Simulation summary

crystal; symmetry; case; functional; remark; result; observed
La2MgPdO6; No. 14; electron carriers; HSE06 with spin–orbit coupling; -; "(S²σ/τ)_max at T = 300 K 14 ×10¹⁰ W/(m K² s); (S²σ/τ)_max at T = 600 K 30 ×10¹⁰ W/(m K² s); (S²σ/τ)_max at T = 900 K 37 ×10¹⁰ W/(m K² s)"; -
CsTlY2S4; No. 187; -; r2SCAN+rVV10; -; "EFG tensor eigenvalue V_zz for Y 2.05 ×10²¹ V/m²; η of the EFG at Y 0.00"; -
SrCuScS3; No. 63; absolute temperature 600 K; DFT-r2SCAN; -; "frequency at 50% cumulative lattice thermal conductivity 60 cm⁻¹; frequency at 90% cumulative lattice thermal conductivity 191 cm⁻¹"; -
Cr5C2Se; No. 1; -; DFT-r2SCAN; -; magnetic moment 0.51 μ_B/atom; -
Ga2NAs; No. 115; +4.5% shear, axes [110] and [001]; optPBE-vdW; -; lowest zone-centre optic mode frequency (negative when imaginary) 58.77 cm⁻¹; -
BaTiV2O8; No. 164; (10-12) surface plane, top layer O, then O; DFT-r2SCAN; -; displacement of surface oxygen atoms away from the middle of the slab -0.42 Å; -
LaIr2Ge4; No. 62; -; DFT-r2SCAN; -; ρλ along the worst axis 62.0 ×10⁻¹⁶ Ω m²; -
Zr3Ag2; No. 139; -; DFT-r2SCAN; -; "interband ε_2 at 3 eV 17; interband ε_2 at 5 eV 7.3"; -
TiWCoAg; No. 6; -; DFT-r2SCAN; -; compression modulus 170 GPa; -
Ba3Ge2N2; No. 11; -; HSE06 with spin–orbit coupling; -; "Seebeck coefficient along the most conductive principal axis at 300 K without doping -5 μV K⁻¹; Seebeck coefficient along the most conductive principal axis at 600 K without doping -10 μV K⁻¹; Seebeck coefficient along the most conductive principal axis at 900 K without doping -16 μV K⁻¹; intrinsic S at T = 300 K along the principal axis with the second-largest σ -1 μV K⁻¹; intrinsic S at T = 600 K along the principal axis with the second-largest σ -2 μV K⁻¹; intrinsic S at T = 900 K along the principal axis with the second-largest σ -5 μV K⁻¹"; -
V6MoAl; No. 200; -; DFT-r2SCAN; -; "plasma frequency 2.78 eV; r.m.s. Fermi speed 2.05 ×10⁵ m/s; resistivity–mean free path product (ρλ) 14.0 ×10⁻¹⁶ Ω m²"; -
C14H12O6S3; No. 15; -; r2SCAN+rVV10; -; energy separation between the two highest valence bands 0.51 eV; -
In3AsS2; Immm; -; DFT-PBEsol; -; lowest zone-centre optic mode frequency (negative when imaginary) 58.74 cm⁻¹; -
Co2PdRhSe6; No. 146; -; r2SCAN with spin–orbit coupling; -; "orbital moment μ_L of Pd for spins parallel to the c axis 0.003 μB; palladium orbital moment m_orb for S ∥ a 0.003 μB"; -
AgPuBr6; No. 12; -; r2SCAN+rVV10; -; computed direct band gap 0.47 eV; -
Hf2Mo2C3; C2/m; -; DFT-r2SCAN; -; compression modulus 223 GPa; -
TaNb5C6; No. 12; -; DFT-r2SCAN; -; "interband ε_2 at 0.5 eV 34; interband ε_2 at 0.75 eV 30; interband ε_2 at 1 eV 11; interband ε_2 at 1.25 eV 8.2; interband ε_2 at 1.5 eV 8.6; interband ε_2 at 2 eV 9.1"; -
Ca5AuZn2; I4/mcm; -; DFT-r2SCAN; -; ρλ along the worst axis 26.9 ×10⁻¹⁶ Ω m²; -
FeV2O4; Fd-3m; -; r2SCAN+rVV10; -; "spin moment at the Fe site 3.50 μB; spin moment at the V site 1.62 μB"; ordered moment = 0.85 μB (spinel, for V)
YSc3O6; No. 11; point defect V_O, 2e site, x = 0.47, y = 0.25, z = 0.1, in the growth limit that most favours the defect; r2SCAN with HSE06 band edges; further charges may be stable; "defect formation energy ΔH_D,q (q = +2, E_F = E_V) -7.01 eV; defect formation energy ΔH_D,q (q = +1, E_F = E_V) -3.71 eV; defect formation energy ΔH_D,q (q = 0, E_F = E_V) 0.20 eV"; -
LiCaCoH6; No. 216; -; vdW-DF-C09; -; "Voigt–Reuss–Hill shear modulus 36.46 GPa; Young's modulus E in the Hill approximation 89.45 GPa; elastic stiffness coefficient c11 106.0 GPa; elastic stiffness coefficient c12 28.84 GPa; elastic stiffness coefficient c44 35.11 GPa"; -
YZr2VO8; I-4; (100) surface; DFT-r2SCAN; -; γ_surf 1.16 J m⁻²; -
CoPa2S6; No. 14; -; DFT-r2SCAN; -; "mean net atomic charge of Co from Bader analysis 0.75 e; mean net atomic charge of Pa from Bader analysis 2.33 e; mean net atomic charge of S from Bader analysis -0.90 e"; -
Mg4LaCd; P4/mmm; -; r2SCAN-L; -; atomic volume 24.3 A^3/atom; -
Sr2Ir4GeAs3; No. 115; -; DFT-r2SCAN; -; "Sr-4d N(E_F) per eV per Sr atom 0.26; Ir-5d N(E_F) per eV per Ir atom 0.35; Ge-4s N(E_F) per eV per Ge atom 0.031; Ge-4p N(E_F) per eV per Ge atom 0.36; As-4s N(E_F) per eV per As atom 0.025; As-4p N(E_F) per eV per As atom 0.21"; -
ZnZr2Ti; No. 123; -; OFR2; -; formation energy -0.12 eV per atom; -
YAgAu2; No. 225; -; DFT-r2SCAN; -; "unscreened Drude plasma energy 6.39 eV; energy of the lowest plasmon mode 7.35 eV; −Re(ε)/Im(ε) at a wavelength of 633 nm 2.1; solar absorptivity of the opaque material 25 %; visible transmittance T_vis at a film thickness of 10 nm 48 %; mean imaginary dielectric constant ε₂ due to interband transitions at wavelengths of 800 to 2500 nm 38"; -
monolayer SnS on Ni(110); -; -; r2SCAN+rVV10; the sheet didn't stay whole; "unrelaxed separation energy per unit area 3.00 J m⁻²; interface distance d 1.40 Å; WF of the contact 4.39 eV; vacuum-level shift ΔE_vac upon sheet adsorption -0.528 eV"; -
AgAlS2; No. 84; -; DFT-r2SCAN; -; formation energy -0.83 eV per atom; -
weberite-type Ag2NiCrF7; Imma; at 300 K; r2SCAN+U; -; "frequency at which the normalised accumulated lattice thermal conductivity for 100 nm crystallites reaches 50% 96 cm⁻¹; frequency at which the normalised accumulated lattice thermal conductivity for 100 nm crystallites reaches 90% 440 cm⁻¹"; -
HfTiMnFe; No. 99; -; r2SCAN with spin–orbit coupling; -; manganese orbital moment m_orb for S ∥ a -0.012 μB; -
2H-WS2; -; -; r2SCAN+rVV10; -; magnetic moment 0.00 μ_B/atom; -